Formula, Space group, Case, Method, Remark, Result, experiment
C14H18Br2At2N2, P-1, -, r²SCAN+rVV10, doubtful, hole eff. mass (directional harmonic avg.) 2.175 mₑ, -
Be2GeSiAs4, I-4, "Be monovacancy, Wyckoff site 2a, x = 0, y = 0, z = 0", r²SCAN with HSE06 band edges, further charges may be stable, unpaired-spin count for q = -1 1; unpaired-spin count for q = -2 0.00, -
Ti2Ag3CO2, R-3m, -, DFT (PBEsol), -, mass per unit volume 7.54 g/cm^3; formation energy with respect to competing phases 199 meV/atom; density of states at the Fermi level 0.24 per eV per atom, -
bixbyite scandium(III) oxide, -, H interstitial complexed with a F substitutional on O, HSE06 hybrid DFT, -, metastable ε(2+/+) − E_v 5.20 eV; metastable E_c − ε(2+/+) 0.50 eV; metastable ε(+/0) − E_v 1.79 eV; metastable E_c − ε(+/0) 3.91 eV, -
Ca4NiSe5, R-3m, -, r2SCAN meta-GGA, -, formation energy -1.85 eV per atom, -
BaLaAuS3, Cmcm, -, r²SCAN+rVV10, -, DOS effective mass m_d* of the conduction band 1.2 mₑ; conduction-band effective DOS at 300 K 3.3e+19 per cm³; CB1–CB2 separation 0.12 eV; valence-band hole effective mass 0.95 mₑ; density of states effective mass of holes 0.99 mₑ; effective valence band density of states (300 K) 2.5e+19 per cm³, -
magnesium orthosilicate (101) (Pnma) covered by vanadium pentoxide (001) (P21/m), -, -, r²SCAN+rVV10 with HSE06 band edges, -, VBM of the film relative to the substrate -1.63 eV; CBM of the film relative to the substrate -5.57 eV, -
SrSe4Br6, P-1, -, r²SCAN+rVV10 shifted to the HSE06 gap, -, calculated absorption edge offset above E_g 0.11 eV; threshold energy for direct absorption of 10 per micrometer 2.71 eV; α at 589 nm (direct transitions only) 0.00 per μm; photovoltaic efficiency limit of a 0.5 μm film from direct optical transitions 11.9 %, -
Fe3Ta2S8, Pbam, -, r2SCAN meta-GGA, -, principal EFG component V_zz at the Ta site -13.3 ×10²¹ V/m²; Ta quadrupolar asymmetry parameter η_Q 0.47; modulus of the tantalum nuclear quadrupole coupling e²Qq/h 1019 MHz; frequency of the uppermost Ta NQR line 213 MHz, -
gallium oxide (0001) (corundum structure)–cobalt(0001) interface, -, -, r²SCAN+rVV10, this method failed a lab check: a work of adhesion's change between two substrates, "work of separation W_sep 1.39 J/m2; min(W_sep, 2γ_metal) 1.39 J/m2; contact angle (CA) 117 degrees", -
Ca2SrTi2O7, I4/mmm, fixed Ca2SrHf2O7 cell, r²SCAN+D3(BJ), without LO-TO splitting, highest phonon wavenumber at q = 0 (without LO–TO splitting) 646 cm-1, -
CaGdSeS, P4mm, -, r2SCAN meta-GGA, not the ground state; without LO-TO splitting, highest phonon wavenumber at q = 0 (without LO–TO splitting) 276 cm-1, -
Ba6IrAu, C2/m, -, r²SCAN+rVV10, -, formation energy -0.31 eV per atom, -
Ga2In3N5, C2/m, -, MS1, -, calculated energy band gap 0.65 eV, -
ScGaS3, Pnma, -, r2SCAN meta-GGA, -, shear modulus G 20.9 GPa; Young's modulus 52.9 GPa; Poisson's ratio (μ) 0.26; mass per unit volume 3.03 g/cm^3; bulk modulus (K) 36.1 GPa; elastic anisotropy index Aᵁ 1.4, -
Rb2PuO2Cl4, C2/m, +1.6% (001) biaxial strain, DFT (PBEsol), -, atomic volume 26.7 A^3/atom, "unstrained Rb2PuO2Cl4 (C2/m): volume 26.12 Å³/atom (100 K, diffraction)"
PdAuTe4, P2/m, -, G0W0@r²SCAN, -, excited-electron lifetime at 2 eV from one-shot GW 3.6 fs; electron inelastic mean free path λ at 2 eV in the G0W0 approximation 1.6 nm; electron inelastic mean free path λ at 5 eV in the G0W0 approximation 1.9 nm; hot-hole lifetime at 2 eV (G0W0) 7.3 fs; inelastic scattering length of holes at 2 eV in the G0W0 approximation 3.6 nm, -
perovskite NdRhO3, -, -, HSE06 hybrid DFT, 4f levels left out, calculated energy band gap 2.27 eV, -
SrScCuTe3, P21/m, -, MS1, -, calculated minimum direct band gap 0.458 eV, -
Li6CdI8, Fm-3m, -, r²SCAN+rVV10, -, calculated lowest direct bandgap 2.72 eV; calculated E_g (with SOC) 2.46 eV, -
CdGa4As4Se, R3m, -, DFT (PBEsol), -, min. optical phonon freq. at Γ (imag. as negative) 33.38 cm-1, -
OsTlOCl4, -, "P substitutional on O in a sheet, 1/4 substitution", r2SCAN meta-GGA, -, E_vac − E_F 6.57 eV, -
nickel(II) thiocyanate (Ni(SCN)2), C2/m, -, r²SCAN+rVV10 shifted to the HSE06 gap, -, refractive index in the long-wavelength limit 2.15; ε_∞ 4.63; RI at 589 nm 2.26; long-wavelength birefringence 0.632; birefringence at 589 nm 0.709; Abbe number 13, -
Cs4K2SbAs, P-6m2, -, r²SCAN+rVV10 shifted to the HSE06 gap, -, refractive index in the long-wavelength limit 2.60; ε_∞ 6.75; RI at 589 nm 2.12; long-wavelength birefringence 0.068; birefringence at 589 nm 1.593; threshold energy for direct absorption of 1 per micrometer 1.10 eV, -
Li8ThO6, R-3, -, r2SCAN meta-GGA, -, formation energy -2.37 eV per atom, -
Li4US5, I4/m, -, r²SCAN shifted to the HSE06 gap, -, refractive index in the long-wavelength limit 2.65; ε_∞ 7.04; RI at 589 nm 3.64; long-wavelength birefringence 0.039; birefringence at 589 nm 0.908; threshold energy for direct absorption of 1 per micrometer 2.08 eV, -
Mn2Al9, P21/c, -, r2SCAN meta-GGA, -, density of states at the Fermi level 0.44 per eV per atom, -
Mg3Cd3Se4Te2, P3m1, -, r2SCAN meta-GGA, -, Debye temperature from elastic constants 198.9 K, -
Ca4PdAl3, Pmm2, -, r2SCAN meta-GGA, -, avg. Bader vol. (Ca) 16.5 Å^3; avg. Bader vol. (Pd) 41.3 Å^3; avg. Bader vol. (Al) 36.3 Å^3, -
C22H12N2O2S, P-1, 3 GPa, DSH, -, calculated minimum direct band gap 1.726 eV, -
tantalum(V) oxide (Ta2O5), C2/m, 9 GPa, r2SCAN meta-GGA, -, atomic volume 12.9 A^3/atom, Ta2O5 (Pmmm) at ambient pressure: volume 12.73 Å³/atom (diffraction)
La6FeCoSn2, I4mm, -, SevenNet-l3i5 (machine-learned potential), doubtful, Voigt–Reuss–Hill shear modulus 12.01 GPa; aggregate Young's modulus Y (VRH) 33.59 GPa; elastic stiffness c11 70.86 GPa; elastic stiffness c12 48.63 GPa; elastic stiffness c13 45.97 GPa; elastic stiffness c33 73.12 GPa, -